Calculated properties

## PbAgOBr (P4/nmm), under 3 GPa pressure
r2SCAN+rVV10 results
atomic volume: 23.3 A^3/atom

## pyrite-type PbO2 (Pa-3), electrons
HSE06+SOC results
remark: Its coefficient falls faster with doping than any band allows, so the sums have failed
Seebeck coefficient S at room temperature and doping concentration 1e+18 cm⁻³: -2 uV/K
Seebeck coefficient S at room temperature and doping concentration 1e+19 cm⁻³: -16 uV/K
Seebeck coefficient S at room temperature and doping concentration 1e+20 cm⁻³: -21 uV/K

## Mg4Pt2GaSi (P-6m2)
r²SCAN results
N(EF) with SOC: 0.15 per eV per atom

## radium lanthanum niobium oxide (Ra2LaNbO6) (C2/m), ISPIN = 1
HSE06 results
calculated Eg (direct): 4.56 eV
ρ_calc: 7.81 g/cm3

## indium gallium nitride (InGa2N3) (Cmc21), at a temperature of 600 K
r²SCAN results
50% thermal conductivity accumulation frequency: 76 cm⁻¹
90% thermal conductivity accumulation frequency: 206 cm⁻¹

## CrAcOSe2 (C2/m)
r²SCAN results
mean Cr Bader volume: 10.7 Å3
mean Ac Bader volume: 22.1 Å3
mean O Bader volume: 13.1 Å3
mean Se Bader volume: 27.8 Å3

## Na2(HPO3F)2·5H2O (C2/c)
r2SCAN+rVV10 results
principal component of the electric field gradient at the sodium site: 0.46 ×10²¹ V/m²
asymmetry parameter η of the Na EFG tensor: 0.66
unsigned quadrupole coupling constant (QCC) of Na: 1.17 MHz
highest nuclear quadrupole resonance frequency of sodium: 0.625 MHz
principal component of the electric field gradient at the phosphorus site: 6.86 ×10²¹ V/m²
asymmetry parameter η of the P EFG tensor: 0.87

## cesium aluminum antimonide (Cs3Al2Sb3) (P21/m), barium substitutional on cesium (Ba_Cs), lattice site 2e (0.96, 0.25, 0.6), growth environment where the defect forms most readily
r2SCAN+rVV10 with HSE06 band edges results
remark: further charges may be stable
formation energy with the Fermi level at midgap: 0.44 eV

## AgScO2 (P63/mmc)
HSE06 results
net spin moment: 0.00 μB per atom

## wurtzite ZnS (P63mc), uniaxial strain ε = -1.5% along [1-100]
WC results
atomic volume: 19.1 A^3/atom
measured: unstrained ZnS (P63mc): volume 19.81 Å³/atom (diffraction)

## K2LaP2S7 (P21/c)
r2SCAN+rVV10 results
dNN(P–S): 2.00 Å
dNN(La–S): 2.91 Å
dNN(K–S): 3.20 Å

## sodium gold selenide (NaAuSe2) (P21/c), holes
r2SCAN+SOC results
remark: The undoped crystal's own electrons and holes change the coefficient by 10 μV/K or more up to 10¹⁹ per cm³ at 900 K, and the second set's often at heavier doping and lower temperature too. Those values hang on the gap, and on giving electrons and holes the same relaxation time. r2SCAN usually makes a gap too narrow. HSE06 gives these bands a gap of 1.56 eV
Seebeck coefficient S at room temperature and doping concentration 1e+18 cm⁻³: 619 uV/K
Seebeck coefficient S at room temperature and doping concentration 1e+19 cm⁻³: 423 uV/K
Seebeck coefficient S at room temperature and doping concentration 1e+20 cm⁻³: 244 uV/K
Seebeck coefficient S at room temperature and doping concentration 1e+21 cm⁻³: 110 uV/K

## Ca2Cu7Zn intermetallic (P-4m2)
r²SCAN results
Ca 3d partial density of states at the Fermi level per eV per Ca atom: 0.40
Cu 3d partial density of states at the Fermi level per eV per Cu atom: 0.086
Zn 3d partial density of states at the Fermi level per eV per Zn atom: 0.008

## CuI(10-10) [P63mc] deposited on InGaSb2(100) [P-4m2] [zincblende (110)]
r2SCAN+rVV10 results
work of separation W_sep: 0.25 J/m2
shortest distance across the interface: 2.52 Å
interfacial dipole energy: 0.67 eV

## MnSbSe4 (P2/m), at a temperature of 600 K
r2SCAN+rVV10 results
third- to second-order force ratio F3/F2 in percent at classical thermal displacements: 27
four-phonon share of heat-carrying phonon scattering in per cent: 10
percentage of lattice thermal conductivity from wave-like tunnelling: 3

## Mo3W3Ge2Si10 (P4mm)
r²SCAN results
ρ_calc: 8.04 g/cm3
signed distance to the hull of all other phases (positive above): 44 meV atom⁻¹
cohesive energy of the solid: 5.58 eV atom⁻¹
D(EF): 0.11 per eV per atom

## cesium potassium osmium oxide (CsKOsO4) (I-4)
BLYP results
atomic volume: 27.5 A^3/atom

## CaInVCl6 (P312)
r2SCAN+U+rVV10 results
In 5s electron count per atom (filled states): 1.9
mean energy of the filled indium 5s states measured from the valence band edge: -1.94 eV
In 5p electron count per atom (filled states): 0.7
V 3d electron count per atom (filled states): 3.4
mean energy of the filled vanadium 3d states measured from the valence band edge: -2.57 eV
Cl 3p electron count per atom (filled states): 5.6

## LiLaTe2 (P3m1)
DD-r2SCANH results
calculated band gap: 2.63 eV

## beta-PbO (Pbcm), nitrogen substitutional on oxygen (N_O)
r2SCAN+rVV10 with HSE06 band edges results
(0/-1) thermodynamic transition level above the valence band edge: 1.13 eV
(0/-1) thermodynamic transition level below the conduction band edge: 1.82 eV

## yttrium thallium selenide (YTlSe2) (P63/mmc), +1% isotropic strain within the (0001) plane
PBEsol results
static dielectric constant κ: 21.9

## Al0.1875Ga0.8125N/Al0.4375Ga0.5625N on GaN(0001)
HSE06+SOC results
remark: this method failed a lab check: barrier for holes
barrier height for holes going from Al0.1875Ga0.8125N to Al0.4375Ga0.5625N: 0.144 eV

## thulium ruthenium boride (Tm2RuB6) (Pbam)
r²SCAN results
Tm 5d electron count per atom (filled states): 2.0
barycentre of the filled part of the Tm 5d band referenced to the Fermi energy: -4.32 eV
Ru 4d electron count per atom (filled states): 7.0
barycentre of the filled part of the Ru 4d band referenced to the Fermi energy: -3.53 eV
B 2p electron count per atom (filled states): 2.5
barycentre of the filled part of the B 2p band referenced to the Fermi energy: -4.58 eV

## In7NP3As3 (Imm2), gallium substitutional on indium (Ga_In) (site 7 of 7), 1 out of 14
mBEEF results
calculated gap between the highest occupied and lowest unoccupied levels: 0.141 eV